Simulation summary

- EuAgSb (P63/mmc): r²SCAN+rVV10 logarithmic volume derivative of the magnetic moment -0.01, bulk modulus 46.1 GPa; vs experiment: bulk modulus 48.9 GPa (hexagonal, Ag site fully occupied, ceramic, ultrasonic sound velocities)
- ZnRhCrTi (F-43m, No. 216): r²SCAN logarithmic volume derivative of the magnetic moment 0.83, bulk modulus 164 GPa
- Ru5MnSi4 (P4/mmm, No. 123): r²SCAN logarithmic volume derivative of the magnetic moment 0.89, bulk modulus 251 GPa
- Ca12Ba17 (I-43m, No. 217): r²SCAN logarithmic volume derivative of the magnetic moment 0.08, bulk modulus 10.7 GPa
- Al6MnTa6 (R-3m, No. 166): r²SCAN logarithmic volume derivative of the magnetic moment 1.21, bulk modulus 172 GPa
- PtSc6Sb2 (P-62m, No. 189): r²SCAN logarithmic volume derivative of the magnetic moment 0.51, bulk modulus 81.9 GPa
- Co3MnAs4 (P2/m, No. 10): r²SCAN logarithmic volume derivative of the magnetic moment 2.05, bulk modulus 109 GPa
- Ba3Fe3O8 (Amm2): r²SCAN+U logarithmic volume derivative of the magnetic moment 0.13, bulk modulus 104 GPa
- Pt3Ni2 (R-3m, No. 166): r²SCAN logarithmic volume derivative of the magnetic moment 0.73, bulk modulus 229 GPa
- Ti4CoSb2 (I4/mcm): r²SCAN logarithmic volume derivative of the magnetic moment 4.56, bulk modulus 93.7 GPa
- Pd3SbO8 (R-3m, No. 166): r²SCAN logarithmic volume derivative of the magnetic moment 1.09, bulk modulus 89.2 GPa
- TiCu3O4 (C2/m, No. 12): r²SCAN+U logarithmic volume derivative of the magnetic moment 0.23, bulk modulus 75.6 GPa
- Al4Ga4Mn4Y (I4/mmm, No. 139): r²SCAN logarithmic volume derivative of the magnetic moment 1.93, bulk modulus 76.5 GPa
- Mn7Y4Ge6 (Im-3m, No. 229): r²SCAN logarithmic volume derivative of the magnetic moment 0.62, bulk modulus 82.3 GPa
- Ni4MnSb (C2/m, No. 12): r²SCAN logarithmic volume derivative of the magnetic moment 0.90, bulk modulus 166 GPa
- GdNi2As2 (I4/mmm): r²SCAN logarithmic volume derivative of the magnetic moment 0.05, bulk modulus 123 GPa